With HSE06, we obtain for Mg4Pt2PdIn in R-3m (on the lattice of Mg4Pt2PdAg) a calculated band-gap energy of 0.00 eV.
Calculations on Rh3Sn in P63/mmc (on the lattice of Ni3Sn) with HSEsol yield a calculated band-gap energy of 0.00 eV.
With HSEsol, we obtain for LiGaSiSe4 in I222 a calculated band-gap energy of 2.76 eV.
Calculations on TaZn in P4/nmm with HSE06 yield a calculated band-gap energy of 0.00 eV.
Calculations on K3ScNb2O8 in P-3m1 with LDA yield a calculated band-gap energy of 3.83 eV.
Calculations on C13H12O6 in P21 with HSE06 yield a calculated band-gap energy of 5.04 eV.
Calculations on lanthanum selenite in Pnma with HSE06 yield a calculated band-gap energy of 5.05 eV.
Calculations on MoRh6Sn in P4/mmm with r²SCAN yield a calculated band-gap energy of 0.00 eV.
With HSE06, we obtain for InSbSe3 in Cmc21 a calculated band-gap energy of 0.61 eV. Experimentally, InSbSe3 (α, orthorhombic) has a band gap of 1.1 eV.
With r²SCAN, we obtain for Ta5NbMo6 in Immm a calculated band-gap energy of 0.00 eV.
With HSE06, we obtain for Ti2AuAg3 in P4mm a calculated band-gap energy of 0.00 eV.
Calculations on ordered CdS0.8Te0.2 in R3m with GW (G0W0@r²SCAN) yield a calculated band-gap energy of 0.70 eV. When CdS0.8Te0.2 (alloy, wurtzite, P63mc) is measured, the optical gap is 2.0 eV (film, direct allowed transition, optical transmission).
Calculations on ordered Sr3Al0.5Ga1.5As4 in P1 with HSE06 yield a calculated band-gap energy of 1.49 eV.
With r²SCAN+rVV10, we obtain for Rb2HgSe2 in I4/mmm a calculated band-gap energy of 1.94 eV.
Calculations on BiTaSe4 in C2/m with HSE06+D3(BJ) yield a calculated band-gap energy of 0.00 eV.
Calculations on wurtz-stannite AgCd2GaS4 (structure from r2SCAN relaxation) with G0W0@HSE06 yield a calculated band-gap energy of 2.68 eV. Experiment gives it a band gap of 2.28 eV (single crystal, 297 K, optical absorption edge).